First-principles data

[DD-r²SCANH with spin-orbit coupling] RhAsTe (space group P213, cubic): calculated Eg = 0.8 eV
[r²SCAN] silicon-II: cell volume per atom = 15 Å³/atom; vs expt.: Si (Fd-3m): volume 20.02 Å³/atom (diffraction)